HSE06 gives Sr3GeO5 in P-43m a computed smallest direct gap of 3.857 eV. B3PW91 predicts that carbon disulfide (CS2) in Cmce (at p = 1.5 GPa) has a computed smallest direct gap of 3.980 eV. HISS gives Cd3Zn2Se4Te in Cm (at p = 6 GPa) a computed smallest direct gap of 2.173 eV. r2SCAN gives In3AlAs2Sb2 in Pmm2 (+3% uniaxial strain along [010]) (remark: doubtful: the gap is so narrow that the bands may be crossed or inverted) a computed smallest direct gap of 0.118 eV. PBEsol predicts that K2NaIrH6 in Fm-3m (under biaxial strain of +1.6% in the (110) plane, other dimensions fixed) has a computed smallest direct gap of 2.354 eV. As measured, SnBr2 (Pnma) has a band gap of 3.5 eV (single crystal, 300 K, optical absorption). HSE06 gives tin(II) bromide (SnBr2) in P-3m1 a computed smallest direct gap of 2.739 eV. vdW-DF2 predicts that TiSi2-type RuAl2 (remark: doubtful: the gap is so narrow that the bands may be crossed or inverted) has a computed smallest direct gap of 1.071 eV. TASK gives CsS in P-6m2 a computed smallest direct gap of 2.962 eV.